O3-LiCoO2: calculated and measured properties

Bulk modulus: experiment: 149 GPa (powder, high-pressure X-ray diffraction) | calculated: HSE06+D3, Reuss's bound, as under hydrostatic pressure 174 GPa; DFT-PBEsol 160.3 GPa; revPBE 138 GPa; PBE+U, Reuss's bound, as under hydrostatic pressure 142 GPa; DFT-HSE06 167 GPa; AM05, Reuss's bound, as under hydrostatic pressure 147 GPa; DFT (LDA) 173 GPa; optB88-vdW 153 GPa; PBE0 168 GPa; rVV10, Reuss's bound, as under hydrostatic pressure 143 GPa; PBE, Reuss's bound, as under hydrostatic pressure 142 GPa; PET-OMAD, Reuss's bound at 300 K, on a structure that the potential relaxed and DFT didn't 136 GPa; DFT-r2SCAN 164 GPa; DFT-PBE 147 GPa
Volume: experiment: 8.06 Å³/atom (diffraction); 8.04 Å³/atom (298 K, diffraction) | calculated: MACE-MPA-0 (machine-learned potential) 8.499 Å³/atom; r²SCAN+U, at 300 K with vibrations 8.1 Å³/atom; vdW-DF-C09 7.986 Å³/atom; PBE0 7.9 Å³/atom; SCAN+rVV10 7.87 Å³/atom; PET-MAD-S 1.6 (machine-learned potential) 7.995 Å³/atom; DFT-PBE 8.216 Å³/atom; PET-MAD-S 1.6+D3(BJ) (machine-learned potential) 7.872 Å³/atom; DFT-PBEsol 7.892 Å³/atom; DFT-HSE06 7.9 Å³/atom; DFT (LDA) 7.59 Å³/atom; PBE+D3 7.95 Å³/atom; DFT-r2SCAN 7.94 Å³/atom; MS2 7.94 Å³/atom
Density: experiment: 5.05 g/cm³ (layered rhombohedral) | calculated: DFT-PBE 4.955 g/cm³; r²SCAN+rVV10 5.17 g/cm³; r²SCAN+U 5.1 g/cm³; DFT-r2SCAN 5.12 g/cm³; r²SCANh 5.16 g/cm³; r²SCAN+U+rVV10 5.15 g/cm³; DFT-PBEsol 5.148 g/cm³; DFT-HSE06 5.14 g/cm³
Highest zone-center phonon (calculated without LO-TO splitting): experiment: 595 cm⁻¹ (rhombohedral layered, Raman spectroscopy); 594 cm⁻¹ (powder, Raman mapping) | calculated: revPBE+D3 591 cm⁻¹; DFT-PBEsol 586.5 cm⁻¹; PBEsol, harmonic, on the crystal relaxed again in that 585 cm⁻¹; PET-MAD-S 1.6 (machine-learned potential) 600.9 cm⁻¹; DFT-HSE06 632 cm⁻¹; DFT-PBE 569 cm⁻¹; r²SCAN0 656 cm⁻¹; RPBE 556 cm⁻¹; SevenNet-0 (machine-learned potential) 503.4 cm⁻¹; PBE0 633 cm⁻¹; DFT-r2SCAN 609 cm⁻¹; r²SCAN+D4 613 cm⁻¹; B3LYP 612 cm⁻¹; PET-OMAD, harmonic, on a structure that the potential relaxed and DFT didn't 594 cm⁻¹
Lattice thermal conductivity at 300 K: experiment: 4 W/(m K) (thermal conductivity, polycrystal, 280 K, steady-state) | calculated: PET-MAD-S 1.6 (machine-learned potential) 24.26 W/(m K); Slack's formula on r²SCAN+U's elastic constants 40.1 W/(m K); r²SCAN+U 30 W/(m K); Boltzmann equation in r²SCAN+U 30.2 W/(m K); Boltzmann equation in PET-MAD, on a structure that the potential relaxed and DFT didn't, by the Boltzmann equation in a learned potential 23.3 W/(m K); Boltzmann equation in the hybrid HSE06 25 W/(m K); Boltzmann equation in r²SCAN 29.7 W/(m K); Boltzmann equation in r²SCAN+U+rVV10 34.3 W/(m K); PET-MAD-S 1.6+D3(BJ) (machine-learned potential) 26.2 W/(m K); DFT-r2SCAN 31.54 W/(m K); Boltzmann equation in the hybrid HSE06, by the Boltzmann equation in HSE06 24.94 W/(m K); PET-OMAD-S+D3(BJ) (machine-learned potential) 34.01 W/(m K); PET-OMAD-S (machine-learned potential) 28.15 W/(m K); DFT-PBEsol 28.47 W/(m K)
Entropy at 300 K: experiment: 52.44 J/(mol K) (standard entropy, 298.15 K, adiabatic calorimetry) | calculated: DFT-PBEsol 52.32 J/(K mol LiCoO2); PET-OMAD-S (machine-learned potential) 52.76 J/(K mol LiCoO2)